Simulation summary

tetragonal GeO2, under biaxial strain of +1.5% in the (001) plane
functional: HSE03
calculated energy gap: 3.16 eV
experimental value: unstrained GeO2 (rutile, P42/mnm): band gap = 4.68 eV (10 K, optical absorption)